Formula & Space group & System & Functional & Result & experiment \\
\hline
Mg4ScCa3 & P4/mmm & - & r²SCAN & resistivity times mean free path along worst axis 15.1 ×10⁻¹⁶ Ω m²; spin polarisation of current -5 % & - \\
BaMn2O4 & P21/m & - & r2SCAN+U & density 5.29 g/cm³; energy above competing phases 11 meV/atom & - \\
In2Zn3Se6 & R3 & +2.25% uniaxial strain along [11-20], other dimensions held & GGA-PBEsol & calculated smallest direct gap 0.793 eV & - \\
orthorhombic elemental iodine & - & - & DFT-LDA & volume 37 Å³/atom & volume 41.15 Å³/atom (100 K, diffraction) \\
two-layer pseudowollastonite (monocalcium silicate) & C2/c & substitutional Cr on the Si site (site 2 of 2), 1 in 6 & HSE & calculated widest gap near the Fermi level 3.765 eV; calculated gap between filled and empty levels 3.765 eV; net spin moment of the cell 2 μB & - \\
CsRb3I4 & Cmmm & - & r2SCAN+rVV10 & electron density of states mass 0.34 m_e; effective density of conduction states at 300 K 5.1e+18 per cm³; distance to the next conduction band 0.49 eV; hole mass 2.5 m_e; hole density of states mass 4.7 m_e; effective density of valence states at 300 K 2.6e+20 per cm³ & - \\
CuAu3Zn8 & Fmmm & - & r²SCAN & plasma frequency 7.36 eV; rms Fermi velocity 10.4 ×10⁵ m/s; resistivity times mean free path 10.1 ×10⁻¹⁶ Ω m²; lowest plasma frequency 6.62 eV; highest plasma frequency 7.89 eV; resistivity times mean free path along best axis 9.13 ×10⁻¹⁶ Ω m² & - \\
Al4RuY2Ge2 & I4/mmm & 99Ru Mössbauer effect & r²SCAN & isomer shift against Ru metal (Ru) -0.12 mm/s; quadrupole coupling (Ru) 0.02 mm/s & - \\